Simulation summary

In experiments on KZnAs (P63/mmc), a = 4.23, c = 10.234 Å (diffraction). hexagonal KZnAs in P6_3/mmc was studied in PBEsol, where its a equals 4.197 angstrom, its cell parameter along the c axis equals 10.16 angstrom, its crystal density equals 3.844 g cm⁻³ and its ⟨dNN⟩ equals 2.786 angstrom.